DFT results

With PBEsol, we obtain for Ba₂ZrPdO₆ (Fm3̄m) a calculated minimum direct energy gap of 1.156 eV. Calculations on Cu₃AsS₄ (I4̄2m) with HSE06 (remark: doubtful) yield a calculated minimum direct energy gap of 1.253 eV. As measured, it has a band gap of 1.2 eV. With optB88-vdW, we obtain for La2Zr2O7 (Fd-3m) a calculated minimum direct energy gap of 4.106 eV. Calculations on Pb₅GeO₈ (P1̄) with DD-r2SCANH yield a calculated minimum direct energy gap of 3.790 eV.